Calculated properties

Calculations on PtNi in Pmc2_1, no. 26 with r²SCAN+SOC yield a bound on the energy product of 63 kJ/m³ and a spin magnetisation of 0.56 T. Measurements on Ni0.5Pt0.5 (alloy, Fm-3m) find a saturation moment per atom of 0.22 μB (average moment per atom).